DFT results

| crystal | space group | case | method | remark | result | experiment |
|---|---|---|---|---|---|---|
| Si5Sn | P2/m | - | LDA | - | energy of formation 0.1 eV/atom | - |
| C4H4AgN3O2 | Pca2_1 | - | r²SCAN+SOC | - | valence spin splitting 62 meV; valence spin splitting coefficient α 0.22 eV Å; conduction spin splitting 0.00 meV | - |
| TaNbMn2Ni4 | P4/mmm | - | optB86b-vdW | - | density of states within about 0.2 eV of the Fermi level 0.766 states/eV per atom; spin polarisation near the Fermi level -36.89 %; largest spin moment on one atom 2.255 μB | - |
| chalcopyrite Sb2SiZn | - | (001) slab, outermost layer a half layer of Sb, subsurface ZnSi, from the bulk band edges | HSE06 | - | surface electron affinity 3.8 eV | - |
| Ag3Br7Ce | Cm | - | HSE06 | - | computed band gap 1.2 eV | - |
| S5TeTiW2 | Cm | - | GFN1-xTB (tight binding) | - | lowest optical phonon at the zone centre (negative if imaginary) 73.18 cm⁻¹ | - |
| ordered Ba2SiTe2.5Se1.5 | P1 | - | r²SCAN+rVV10 | - | bulk over shear modulus 2.01; longitudinal sound speed 3.08 km/s; transverse sound speed 1.68 km/s; mean sound speed 1.88 km/s; Debye temperature 172 K; minimum lattice thermal conductivity 0.34 W/(m K) | - |
| Hf2Ni2GaSb | I-42d | - | optB88-vdW | - | computed band gap 0.5 eV | - |
| thorium monoselenide | - | (110)-oriented film, ~10 Å thick, outermost Th replaced by Hf | PBEsol | - | work function 3.5 eV | - |
| ordered YTa0.5Nb0.5Sn | P-4m2 | +4.5% shear, axes [110] and [001] | HSE06 | - | density of states within about 0.2 eV of the Fermi level 0.817 states/eV per atom; energy relative to the unstrained cell 7.882 meV/atom; shear stress 2.361 GPa | - |
| AuSe2O5 | C2/c | - | r²SCAN+rVV10 | without LO-TO splitting | top optical phonon 805 cm-1 | - |
| N4SrTa2 | Cmcm | - | r²SCAN+SOC | The undoped crystal's own electrons and holes change the coefficient by 10 μV/K or more up to 10¹⁸ per cm³ at 600 K and up to 10¹⁹ at 900 K, and the second set's often at heavier doping and lower temperature too. Those values, of which some even have their sign reversed, hang on the gap, and on giving electrons and holes the same relaxation time. r2SCAN usually makes a gap too narrow. HSE06 gives these bands a gap of 1.15 eV | undoped conductivity over relaxation time (c, 300 K) 1e-05 ×10¹⁸ per Ω m s; undoped conductivity over relaxation time (c, 600 K) 0.014 ×10¹⁸ per Ω m s; undoped conductivity over relaxation time (c, 900 K) 0.18 ×10¹⁸ per Ω m s | - |
| Ag2MnPd5 | I4/mmm | - | r2SCAN | - | elastic constant (C11) 180 GPa; elastic constant (C12) 132 GPa; elastic constant (C13) 135 GPa; elastic constant (C33) 180 GPa; elastic constant (C44) 73.6 GPa; elastic constant (C66) 72.4 GPa | - |
| spinel Cu2GeO4 | - | gallium atom occupying a germanium lattice site (GaGe), substitution level 1/4 | PBE0 | doubtful: the run may have ended in a false, metastable or unconverged electronic or spin state | computed gap between filled and empty levels 0.000 eV; net spin moment of the cell 0.000 μB; largest spin moment on one atom 0.716 μB | - |
| OsTe2 | Pnnm | temperature: 300, bands: hse06, carriers: electrons, doping: 19 | phonons at Γ and the response to a field (r²SCAN) | - | static permittivity, as AMSET was given it 23.3; polar phonon's effective energy 26 meV | - |
| CoFe5Si2 | P-4m2 | - | r2SCAN | - | magnetisation 1.62 T; spin polarisation at Fermi level -27 % | - |
| platinum hexafluoride | Pnma | - | r²SCAN+rVV10 | - | states at the Fermi level per eV per atom of its element (Pt 5d) 2.44; states at the Fermi level per eV per atom of its element (F 2p) 0.61 | - |
| Cs2F8Pb | C2/m | - | r²SCAN shifted to the HSE06 gap | - | refractive index at 589 nm (along b) 1.34; refractive index at 589 nm (perpendicular to the bc plane) 1.35; refractive index at 589 nm (along c) 1.38 | - |
| Cu2F8NaSn | Cmmm | - | r²SCAN+U | - | states at Fermi level with spin-orbit coupling 0.32 per eV per atom | - |
| CeK3P2S8 | P2_1/c | (010) slab, outermost layer K, subsurface K and S | r²SCAN+rVV10 | - | surface energy 0.2 J/m2 | - |
| As7Ca8F8Mg8O32Si | C2 | - | r²SCANh | - | energy of formation -2.8 eV/atom | - |
| Pt3O4 | Pm-3n | - | r²SCAN, intrinsic part, bands filled at 300 K | - | spin Hall conductivity in r2SCAN with the spin along its own flow 0 ħ/e S/cm; spin Hall conductivity in r2SCAN 226 ħ/e S/cm | - |
| AsNbZr | Pmmn | - | r2SCAN | - | quadrupole coupling size (Nb) 27.1 MHz; highest NQR line (Nb) 4.49 MHz; field gradient Vzz (As) 1.40 ×10²¹ V/m²; field gradient's asymmetry (As) 0.82; quadrupole coupling size (As) 10.5 MHz; highest NQR line (As) 5.83 MHz | - |
| CuKSe3Zr | Cmcm | - | HSE06 | - | computed widest gap near the Fermi level 1.012 eV; computed gap between filled and empty levels 1.012 eV | band gap 0.9 eV (powder, diffuse reflectance) |